DFT results

According to r2SCAN+D4, MoO3 (C2221) has a ΔH_f of -1.99 eV per atom. In the lab, MoO3 (orthorhombic MoO3 type, Pnma) shows a formation enthalpy of -180.3 kcal/mol (298 K).
According to r²SCAN, Sr2ScO6As (Cmc21) has a density of 4.32 g/cm3, an E_compound − E_competing phases of 71 meV atom⁻¹ and a cohesive energy per atom of 5.60 eV per atom.
At the r2SCAN+rVV10 level, Bi2LaO3 (P-3m1) shows a density of 7.78 g/cm3 and a cohesive energy per atom of 5.05 eV per atom.
According to r2SCAN+U+rVV10, MnV3O12H12 (P1) has a maximum local magnetic moment of 3.46 μB, a volume magnetization μ_0M of 0.56 T and an energy gain of the FM state over the most stable alternative spin configuration of 2 meV per magnetic atom.
At the r²SCAN level, antifluorite Rb2Se (Fm-3m) (+2.4% biaxial strain in the (001) plane) shows a conduction-band effective mass of 0.33 m_0.
At the Stillinger-Weber (force field) level, ZnCd2S3 (P3m1) shows an average volume per atom of 23.0 Å³/atom.
According to Boltzmann equation in r2SCAN+rVV10, K2PdAs2 (Cmcm) (temperature: 300) has a κ_l,avg (300 K, phonon BTE, r2SCAN) of 0.93 W/(m K), a lattice contribution to the thermal conductivity along the least conducting axis at room temperature, calculated by solving the BTE with the r²SCAN functional of 0.77 W/(m K) and a ratio of κ_L in the most conductive direction to that in the least conductive at room temperature (Boltzmann transport, r²SCAN) of 1.55.
At the HSE06 level, PbF2 (Fm-3m) shows a theoretical electronic band gap of 5.72 eV. Measurements on it find a band gap of 5.84 eV (298 K, reflectance).
At the r2SCAN+U level, Fe7CaO12 (Immm) shows a ΔH_f of -1.71 eV per atom.
At the r²SCAN level, ordered Hf0.25Zr0.75N (P4/mmm) shows a min. optical phonon freq. at Γ (imag. as negative) of 123.5 1/cm.
According to r2SCANh, SrCo2ThO6 (P1) has an average volume per atom of 11.3 Å³/atom.
According to GGA-PBEsol, rock-salt LuS (Fm-3m) (+0.75% biaxial strain parallel to (001)) has a density of 9.075 g/cm3, an average nearest-neighbor distance of 2.650 Å, a shortest Lu nearest-neighbour distance of 2.650 Å, a longest Lu bond length in the first coordination shell of 2.673 Å and a relative change in the (001) interplanar spacing of -0.137 %.